Calculated properties

crystal & symmetry & system & theory & result & measured \\
\hline
SrLa₂Au₃ & P4/mmm, #123 & - & r²SCAN & energy above hull 46 meV/atom; cohesive energy 4.15 eV/atom; states at Fermi level 0.73 per eV per atom; unenhanced Sommerfeld coefficient 10.38 mJ/(mol K²); density 9.69 g/cm³; formation energy with spin-orbit coupling -0.839 eV/atom & - \\
MnGe & P213 & +2% biaxial strain in the (111) plane, other dimensions held & PBEsol+DMFT & electronic heat capacity coefficient γ 26.08 mJ/(mol K²) & unstrained MnGe (P213): Sommerfeld coefficient 16 mJ/(mol K²) \\
Ca₃Al₂O₆ & I4/mmm, #139 & - & r²SCAN & isochoric heat capacity (50 K) 20 J/(mol K); isochoric heat capacity (100 K) 76 J/(mol K); isochoric heat capacity (200 K) 161 J/(mol K); isochoric heat capacity (298 K) 206 J/(mol K); isochoric heat capacity (600 K) 253 J/(mol K); isochoric heat capacity (1000 K) 266 J/(mol K) & Ca3Al2O6 (Pa-3): heat capacity 204.7 J/(mol K) (300 K) \\
SmCoSb2 & P4/nmm & (100) surface, 4.3 Å film & PBEsol+DMFT & electronic heat capacity coefficient γ 8.236 mJ/(mol K²) & - \\
HfNbPtS₆ & P3m1, #156 & - & PBEsol+DMFT & electronic heat capacity coefficient γ 7.452 mJ/(mol K²) & - \\
InAl₂P₃ & Cc, #9 & - & r²SCAN & isochoric heat capacity (50 K) 24.6 J/(mol K); isochoric heat capacity (100 K) 58.8 J/(mol K); isochoric heat capacity (200 K) 106.8 J/(mol K); isochoric heat capacity (298 K) 126.6 J/(mol K); isochoric heat capacity (600 K) 143.4 J/(mol K); isochoric heat capacity (1000 K) 147.6 J/(mol K) & - \\
MnNiP2 & Pmn21 & - & r²SCAN & energy above hull 50 meV/atom; cohesive energy 4.16 eV/atom; states at Fermi level 0.47 per eV per atom; unenhanced Sommerfeld coefficient 4.48 mJ/(mol K²); density 5.96 g/cm³ & - \\
ordered Mg₀.₅Zn₀.₅Au₇ & P4/mmm, #123 & - & r²SCAN & energy above hull 11 meV/atom; cohesive energy 3.33 eV/atom; states at Fermi level 0.29 per eV per atom; unenhanced Sommerfeld coefficient 5.52 mJ/(mol K²); density 17.14 g/cm³; formation energy with spin-orbit coupling -0.135 eV/atom & - \\